Simulation summary

ScCoGa₅ [P4/mmm] was studied in DFT (r2SCAN), where its λ_dip (reflectance) equals 620 nm and its R_min at the reflectivity dip equals 51 %.
Within DFT (r2SCAN), HoIrSi [Pnma] is found to have an unscreened Drude ħω_p of 2.73 eV, a lowest principal unscreened plasma frequency of 2.26 eV, an energy of the lowest plasmon mode of 18.14 eV, an absorptance averaged over the solar spectrum in the opaque limit of 53 %, a luminous transmittance T_lum for a 10 nm thin film of 32 % and a bandwidth of hyperbolic dispersion of 0.00 eV.
Within DFT (r2SCAN), La2PtCuSi4 [Amm2] (remark: metallic, and in good metals electrons carry most of the heat) is found to have a bulk/shear modulus ratio of 1.73, a longitudinal sound velocity of 5.28 km/s, a vt of 3.02 km/s, an average sound speed v_avg of 3.35 km/s, a Debye temperature θD of 372 K and a minimum lattice thermal conductivity κ_min of 0.88 W/(m K).
Ti₃NbAl₂C₂ [P3m1] was studied in DFT (r2SCAN), where its number of electrons in occupied 2p states per C atom equals 3.3 and its EF-referenced center of mass of the occupied C 2p partial DOS equals -3.60 eV.
FrLiPo [P4/nmm] (300 K) was studied in r2SCAN+rVV10, where its phononic part of the thermal conductivity equals 0.83 W/(m K), its monoisotopic lattice thermal conductivity equals 0.83 W/(m K), its lattice thermal conductivity including grain-boundary scattering (100 nm grains) equals 0.66 W/(m K), its lattice thermal diffusivity equals 0.80 mm²/s, its isochoric heat capacity per unit volume equals 1.04 MJ/(m³ K) and its anharmonic phonon line width in % of frequency (heat-capacity-weighted average) equals 4.5.
Within DFT (r2SCAN), ordered Cd₀.₅Zn₀.₅F₂ [I4₁/a] is found to have a number of electrons in occupied 4d states per Cd atom of 10, a normalized first moment of the occupied Cd 4d projected density of states about the VBM of -4.57 eV, a number of electrons in occupied 3d states per Zn atom of 10, a normalized first moment of the occupied Zn 3d projected density of states about the VBM of -2.45 eV, a number of electrons in occupied 2p states per F atom of 5.8 and a normalized first moment of the occupied F 2p projected density of states about the VBM of -1.90 eV.
amorphous Sb38Se62 was studied in r2SCAN+rVV10 (remark: a learned potential made the glass), where its mass density (ρ) equals 5.25 g cm⁻³.
monoclinic AlNbO₄ was studied in Boltzmann equation in r2SCAN, where its r2SCAN BTE coherent share of κ_lat at 300 K equals 2.35 %, its κL,max/κL,min at 300 K (r2SCAN, BTE) equals 1.44, its lattice thermal conductivity along the least conductive direction at 300 K (BTE, r2SCAN) equals 14.72 W/(m K), its r2SCAN Boltzmann-equation mean phonon linewidth relative to frequency at 300 K equals 1.32 % and its r²SCAN-calculated mean κph at 300 K equals 17.06 W/(m K). When it is measured, the thermal conductivity is 2 W/(m K) (polycrystal, 90.6% dense, 298 K, laser flash with DSC heat capacity).
Within DFT (r2SCAN), Sr₂CuIn₇ [P4̄m2] is found to have a bandwidth of hyperbolic dispersion of 0.00 eV and an average interband ε₂ between 800 and 2500 nm of 29.
CoPdTe₄ [C2/m] was studied in r2SCAN+rVV10, where its calculated band gap including spin-orbit coupling equals 0.00 eV.
CaRh₂Cu₄ [I4/mmm] was studied in DFT (r2SCAN), where its bandwidth of hyperbolic dispersion equals 0.00 eV and its average interband ε₂ between 800 and 2500 nm equals 37.
Within HSE06 + spin-orbit coupling, CB electrons in naldrettite (Pd₂Sb) is found to have a S (300 K, doping 1e+18 cm⁻³) of -4 uV/K, a S (300 K, doping 1e+19 cm⁻³) of -4 uV/K, a S (300 K, doping 1e+20 cm⁻³) of -4 uV/K and a S (300 K, doping 1e+21 cm⁻³) of 0 uV/K.